compound & symmetry & case & measured & theory & mean atomic volume [Å3/atom] \\
\hline
Sn4Pt2Fe & R-3m & - & - & r²SCAN & 21 \\
Fe3Ni5 & Cmmm & - & - & SevenNet-l3i5 (machine-learned potential) & 11 \\
LiMoO2(PO4) & P21/c & - & volume = 12.47 Å³/atom (293 K, diffraction) & r²SCAN & 12 \\
PdLaSi & P6_3/mmc & - & - & N12 & 21 \\
Fe2Si & P-3m1 & -0.5% biaxial strain in the (0001) plane & - & PBEsol & 10 \\
MnTl2TeO6 & P-31c & - & - & r2SCAN+U+rVV10 & 16 \\
CaClI & P3m1 & - & - & rVV10 & 33 \\
Al2CoFe4 & R-3m & at 2 GPa & - & PBEsol & 11 \\
spinel In2CdO4 & Fd-3m & +0.5% uniaxial strain along [001] & unstrained In2CdO4 (Fd-3m): volume = 13.75 Å³/atom (diffraction) & r2SCAN+D4 & 14 \\
BaLaAu4 & I-4m2 & - & - & PBEsol & 26 \\
CoNi2Rh2IrPt4 & P4mm & - & - & PBEsol & 13 \\
Rh3NiCa2Si4 & P-4m2 & - & - & r²SCAN & 16 \\
Ca16HfSi7O32 & Pm & - & - & PBE0 & 14 \\
Ru2NbTi3 & P4/mmm & - & - & HSE06 & 15 \\
TiSiC2 & P-4m2 & - & - & MACE-MPA-0 (machine-learned potential) & 12 \\
AlTl2LiCl6 & Fm-3m & - & - & SevenNet-0 (machine-learned potential) & 25 \\
Ba2ZrS4 & I4/mmm & - & - & BLYP & 30 \\
C12H2Cl2N8O14 & P21/c & - & - & r2SCAN+rVV10 & 12 \\
OsSc2K & P4/nmm & - & - & r²SCAN & 36 \\
Co2La2Mg & Cmmm & spins ferromagnetic & - & PBEsol & 23 \\
NbTi3P2 & I4mm & - & - & r²SCAN & 15 \\
IrBa2O6 & Fm-3m & +3% biaxial strain in the (110) plane & - & r²SCAN & 16 \\
Bi2Te3 & R-3m & - & volume = 33.87 Å³/atom (diffraction) & HSE06+D3 & 32 \\
NaSbSe2 & Fd-3m & - & - & r²SCAN & 26 \\